Calculated properties

compound; symmetry; system; functional; result; observed
La3Mg7Sn4; C2/m; -; r²SCAN; "occupation n_5p per Sn atom 3.8; band center ε_5p − EF of occupied Sn states -2.52 eV"; -
Fe7C3; P63mc; (10-11) surface, ending in C over Fe; r²SCAN; work function φ 4.2 eV; -
chalcopyrite MgSiAs2; I-42d; -; HSE06; calculated energy band gap 1.8 eV; band gap 1.83 eV
tetragonal BrIO₂Y₂; #99; -; MS0; CBM effective mass 2.01 m₀; -
rhombohedral In₂SSe₂; #160; at the lattice parameters of Sb₂SSe₂; r2SCAN+rVV10; calculated lowest direct band-gap energy E_dir 0.934 eV; -
Fr3RbHg2F9; P-3m1; -; r²SCAN; "first-neighbor distance r(Hg–F) 2.19 angstrom; first-neighbor distance r(Rb–F) 2.63 angstrom; first-neighbor distance r(Fr–F) 3.24 angstrom"; -
cubic Li₃Ni₆Cu₃Si₄ (lithium nickel copper silicide); #216; -; r²SCAN; volume 11 A^3/atom; -
monoclinic Al₂O₇Si₂; #12; -; PBEsol; K0 201 GPa; -
Cu2ZnSiTe3S; Cm; -; r2SCANh; "ε∞ 8.66; lowest zone-centre optical mode frequency 63 cm⁻¹; highest phonon frequency at Γ with the non-analytical term correction 454 cm⁻¹"; -
rhombohedral NiHfBr₆ (nickel hafnium bromide); #146; -; r2SCAN+U; volume 30 A^3/atom; -
rhombohedral LaGaF₆ (lanthanum gallium fluoride); #166; -; r²SCAN; "energy above hull (E_hull) 49 meV/atom; cohesive energy 5.16 eV/atom; theoretical density 5.55 g/cc"; -
orthorhombic Rb₂KNaH₄ (rubidium potassium sodium hydride); #63; -; r²SCAN; "average Bader volume per Rb atom 30.9 Å^3; average Bader volume per K atom 27.3 Å^3; average Bader volume per Na atom 11.5 Å^3; average Bader volume per H atom 23.3 Å^3"; -